DFT results

| compound | space group | case | functional | remark | result | observed |
|---|---|---|---|---|---|---|
| MnCr2O8 | P-3 | - | r2SCAN+U+rVV10 | - | bulk elastic modulus 31 GPa | - |
| HfNi5P | P4/mmm | - | r2SCAN | - | plasma frequency 2.63 eV; Fermi-surface rms average of vF 2.43 ×10⁵ m/s; ρ0λ product 21.0 ×10⁻¹⁶ Ω m²; minimum plasma frequency 2.49 eV; ħω_p (max) 2.69 eV; ρλ product along the best axis 18.6 ×10⁻¹⁶ Ω m² | - |
| BaRh2Sb | R-3m | - | r2SCAN+rVV10 | - | formation energy per atom -0.6 eV/atom | - |
| Sr2Ca2SbBiO | I4mm | +2% uniaxial strain along [001] | r2SCAN | - | calculated bandgap energy 1.2 eV | - |
| Ni2AuSn2Sb2 | R-3m | (10-11) surface, 3.7 Å film | r2SCAN | - | N(E) within ~0.2 eV of EF 0.486 states/eV per atom | - |
| melt-quenched amorphous Ta2O5-BaO (27.6 mol% BaO, balance Ta2O5) | - | - | r2SCAN+rVV10 | a learned potential made the glass | mass density 7.114 g/cm³; modulus of elasticity in tension 75.902 GPa; average cation coordination number 6.005; mean bond distance 2.148 Å; formation energy E_f -3.103 eV/atom | - |
| CaLaAuSe3 | Cmcm | - | r2SCAN+rVV10 | - | elastic shear modulus 19.2 GPa; modulus of elasticity in tension 51.2 GPa; Poisson ratio 0.34; ρ 6.62 g/cm³; bulk modulus B 51.5 GPa; universal anisotropic index 2.0 | - |
| sodium ditungstate (Na2W2O7) | Cmce | - | r2SCAN+D4 | - | lattice parameter a 7.205 Å; unit-cell parameter b 11.816 Å; lattice constant c 14.652 Å | a = 7.216, b = 11.899, c = 14.716 Å (diffraction, on the paper's own axes) |
| Ca2Mg3Zn | P63/mmc | (10-10) surface, 15.9 Å film | HSE06 | - | calculated bandgap energy 0.0 eV | - |
| LiPbP3O9 | P-1 | at 300 K | r2SCAN | - | single-grain lattice thermal conductivity κl (a axis, 100 nm grain) 1.8 W m-1 K-1; κL ∥ b (within one 100 nm grain) 0.96 W m-1 K-1; lattice thermal conductivity κL of an individual 100 nm crystallite along the c axis 0.81 W m-1 K-1 | - |
| CsTaB2O6 | Pmn21 | - | r2SCAN | - | E above hull 0.0 meV/atom; cohesion energy 6.60 eV/atom; ρ 4.90 g/cm³; heat of formation with spin-orbit effects included -2.791 eV/atom | - |
| Fr2RbRuF6 | Fm-3m | - | r2SCAN | - | formation energy per atom -2.6 eV/atom | - |
| Na2AlScTeSe3 | C2/m | - | PET-OMat-S (machine-learned potential) | - | formation energy per atom -1.1 eV/atom | - |
| Nb15V | Cmmm | - | r2SCAN | - | N(E) within ~0.4 eV of EF 1.388 states/eV per atom | - |
| VMo2S4 | C2/m | (100) surface, outermost layer a half-occupied layer of V, subsurface S | r2SCAN | - | magnetization integrated within the sphere around each topmost V atom 2.24 μB; magnetization integrated within the sphere around each topmost Mo atom 0.12 μB | - |
| YAc2MoO6 | P21/c | - | r2SCAN+U | - | electron mass parallel to the b-axis 1.1 m₀; effective electron mass at 12° to the ab-plane normal 3.2 m₀; me* at 12° from a 4.6 m₀ | - |
| fluorite-type strontium fluoride | - | - | r2SCAN | - | conduction-band Fröhlich electron–phonon coupling constant 3.82; e⁻ polaron binding energy 194 meV; electron polaron mass 1.3 m₀; Frohlich coupling strength for holes 9.48; average energy of the polar longitudinal-optic modes 48 meV | - |
| L12 ScRh3 | - | - | r2SCAN | - | average net Bader charge per Sc atom 1.61 e; average net Bader charge per Rh atom -0.54 e | - |
| LaCuOSe | P4/nmm | F on Se's site | r2SCAN with HSE06 band edges | - | (1−/1+) transition level above the valence band 1.06 eV; (1−/1+) transition level below the conduction band 1.65 eV | - |
| Hf3SnO8 | P2 | p-type conduction | r2SCAN+SOC | - | Seebeck coefficient at 900 K and a carrier concentration of 1e+18 cm⁻³ 884 μV K⁻¹; Seebeck coefficient at 900 K and a carrier concentration of 1e+19 cm⁻³ 686 μV K⁻¹; Seebeck coefficient at 900 K and a carrier concentration of 1e+20 cm⁻³ 488 μV K⁻¹; Seebeck coefficient at 900 K and a carrier concentration of 1e+21 cm⁻³ 292 μV K⁻¹ | - |
| TiNi2Pt | Cmcm | - | r2SCAN | - | volume 13 Å^3/atom | - |
| monoclinic zirconia | - | hydrogen interstitial paired with a chlorine atom occupying an oxygen lattice site (H_i–Cl_O) | PBE0 | the host may rearrange around Cl_O(+3) | binding energy of the complex for (Cl_O–H_i)^{••••} from Cl_O^{•••} + H_i^{•} (positive if bound) -0.26 eV | - |
| gold(110)/cadmium germanium arsenide (110) | - | - | r2SCAN+rVV10 with HSE06 band edges | this method failed a lab check: a barrier's change between two metals on one substrate | barrier height ΦBn 0.0765 eV; barrier height ΦBp 0.377 eV | - |
| In2S2Se | C2/c | lead atom occupying an indium lattice site (Pb_In), 1 in 12 | SOGGA | doubtful: it includes the strain energy of another functional's geometry | substitutional energy 1.2 eV | - |